Computed values

Ag4GeSb3 (Pm-3m, No. 221) was studied in rMS-RPBEl (remark: doubtful: it includes the strain energy of another functional's geometry), where its energy of formation equals 0.21 eV/atom.
Within r2SCAN shifted to the HSE06 gap, Ac2BiH3 (actinium bismuth hydride) (C2/m, No. 12) is found to have a calculated onset above band gap of 0.29 eV, an onset of direct absorption at 10 per μm of 1.64 eV, a direct absorption at 589 nm of 23 per μm and an efficiency of an ideal solar cell 0.5 μm thick by direct absorption of 24.7 %.
intermetallic BaCa2Mg (P4mm, No. 99) was studied in r2SCAN, where its states at the Fermi level per eV per atom of its element (Ba 5d) equals 1.19 and its states at the Fermi level per eV per atom of its element (Ca 3d) equals 0.66.
Be2Hg4TeSe5 (Cm) was studied in r2SCAN, where its volume equals 25.5 Å³/atom.
Within r2SCAN, BaSn(BO3)2 (R-3) (at 600 K) is found to have a lattice thermal conductivity (a) of 2.6 W/(m K), a lattice thermal conductivity (b) of 2.6 W/(m K) and a lattice thermal conductivity (c) of 1.2 W/(m K).
Ru5Hf2SiB2 (P4/mbm, No. 127) was studied in r2SCAN, where its states at the Fermi level per eV per atom of its element (Hf 5d) equals 0.28, its states at the Fermi level per eV per atom of its element (Ru 4d) equals 0.48, its states at the Fermi level per eV per atom of its element (Si 3p) equals 0.11 and its states at the Fermi level per eV per atom of its element (B 2p) equals 0.071.
the orthorhombic Zr2Se(010)/tetragonal InGaSb2(100) [zincblende (110)] interface was studied in r2SCAN+rVV10 (remark: this method failed a lab check: work of separation), where its work of separation equals 1.87 J/m².
Within r2SCAN, Mg2B2O5 (P1) is found to have a distance to the next valence band of 0.69 eV.
BaAg2Sn2 (P4/nmm) was studied in r2SCAN, where its absorption of a small sphere in water (400 to 700 nm) equals 25 μm²/μm³ and its absorption of a small sphere in water (700 to 1350 nm) equals 7.0 μm²/μm³.
Fe3P4O16 (P21/c, No. 14) was studied in r2SCAN+U, where its nearest neighbours (P–O) equals 1.52 Å and its nearest neighbours (Fe–O) equals 1.87 Å.
ThCr2Si2-type Co2LaP2 (at 6 GPa) was studied in PBEsol, where its density of states within about 0.2 eV of the Fermi level equals 0.738 states/eV per atom, its spin polarisation near the Fermi level equals 39.22 % and its largest spin moment on one atom equals 0.400 μB. Measurements on Co2LaP2 (tetragonal, I4/mmm) at ambient pressure find an ordered moment of 0.4 μB (for Co).
Rb2SiS3 (C2/m, No. 12) was studied in r2SCAN+rVV10 and r2SCAN, where its electron Frohlich coupling equals 4.06, its electron polaron binding equals 96 meV, its electron polaron mass equals 2.9 m_e, its hole Frohlich coupling equals 5.62 and its mean longitudinal polar phonon equals 23 meV.
Within r2SCAN, NpCr2Ge2 (neptunium chromium germanide) (Immm, No. 71) is found to have a calculated band gap with spin-orbit coupling of 0.00 eV.
intermetallic BaCuIn2Sn (I4mm, No. 107) was studied in r2SCAN, where its interband ε2 (3 eV) equals 14 and its interband ε2 (5 eV) equals 4.9.
Within vdW-DF-C09, Si-site Ga (Ga_Si) in ZrCoSi (zirconium cobalt silicide) (Pnma, No. 62) (1/8 substitution) (remark: doubtful: it includes the strain energy of another functional's geometry) is found to have a substitution energy of 1.16 eV.
Within r2SCAN, neutral Cu at an interstitial site (Cu_i) in BaPtBiO6 (barium platinum bismuth oxide) (P312, No. 149) (27-site supercell) is found to have a density of states within about 0.4 eV of the Fermi level of 0.254 states/eV per atom.
Within r2SCAN, Fr2KAuF6 (Fm-3m) is found to have an energy above hull of 17 meV/atom, a density of 6.46 g/cm³ and a formation energy with spin-orbit coupling of -2.292 eV/atom.
Within HSE06, RbBC7 (Ama2, No. 40) is found to have a calculated band gap of 0.66 eV.
A neutral vacancy on the Co sublattice (V_Co) in intermetallic Ta4IrCo (P4/mcc, No. 124) (relative to the pure elements, supercell of 24 atoms) was studied in PET-OMat-S (machine-learned potential), where its defect formation energy equals 2.49 eV.
Within HSE06, ordered CaSe0.8S0.2(001) surface (Immm, No. 71) (terminated by half a plane of CaS, with CaSe beneath, from the bulk band edges) is found to have a surface electron affinity of 1.95 eV.
PbY5Te4 (lead yttrium telluride) (I4/m, No. 87) was studied in r2SCAN, where its bulk modulus equals 63 GPa.
amorphous In87W13 oxide was studied in r2SCAN+rVV10 (remark: a learned potential made the glass), where its density equals 7.022 g/cm³, its Young's modulus equals 99.6 GPa, its mean coordination of the cations equals 5.66, its mean bond length equals 2.124 Å and its formation energy equals -1.88 eV/atom.
HoCl2F (Immm, No. 71) was studied in r2SCAN+rVV10 (remark: 4f levels left out), where its energy above hull equals 54 meV/atom and its density equals 4.40 g/cm³.
Within r2SCAN, ZnCu2GeTeS3 (Cm, No. 8) (remark: signs depend on the cell's orientation) is found to have a piezoelectric strain coefficient (d11) of 0.6 pC/N, a piezoelectric strain coefficient (d12) of 0.2 pC/N, a piezoelectric strain coefficient (d13) of -0.8 pC/N, a piezoelectric strain coefficient (d15) of 0.8 pC/N, a piezoelectric strain coefficient (d24) of 0.9 pC/N and a piezoelectric strain coefficient (d26) of 0.0 pC/N.
TaPtS5 (Cmcm) was studied in r2SCAN+rVV10, where its mean Bader basin volume (Pt) equals 15.7 Å³, its mean Bader basin volume (Ta) equals 11.3 Å³ and its mean Bader basin volume (S) equals 22.2 Å³.
Ag2PSe5 (P1) was studied in r2SCAN+rVV10, where its field gradient Vzz (P) equals -8.07 ×10²¹ V/m² and its field gradient's asymmetry (P) equals 0.47.
Within r2SCAN, Hf3Cu2Al3 (Cmcm) is found to have a states at the Fermi level per eV per atom of its element (Hf 5d) of 1.16, a states at the Fermi level per eV per atom of its element (Cu 3d) of 0.15 and a states at the Fermi level per eV per atom of its element (Al 3p) of 0.25.
Ba3Ca5 (R-3m) was studied in r2SCAN, where its mean Bader basin volume (Ba) equals 54.7 Å³ and its mean Bader basin volume (Ca) equals 47.3 Å³.
PbS2H2 (Pm, No. 6) was studied in r2SCAN, where its band centre from the valence band top (filled shells, S 3p) equals -2.46 eV.
HfPd (Pm-3m) was studied in r2SCAN, where its mean Bader basin volume (Hf) equals 14.2 Å³ and its mean Bader basin volume (Pd) equals 22.0 Å³.
orthorhombic dicalcium germanide (at 300 kelvin) was studied in r2SCAN, where its lattice thermal conductivity equals 1.8 W/(m K), its isotopically pure lattice thermal conductivity equals 1.8 W/(m K), its lattice thermal conductivity in 100 nm grains equals 1.5 W/(m K), its lattice thermal diffusivity equals 1.3 mm²/s, its isochoric heat capacity equals 1.43 MJ/(m³ K) and its heat capacity weighted anharmonic linewidth percent of frequency equals 2.0.
PdNiAs (palladium nickel arsenide) (P-62m, No. 189) was studied in PBEsol, where its energy of formation equals -0.35 eV/atom.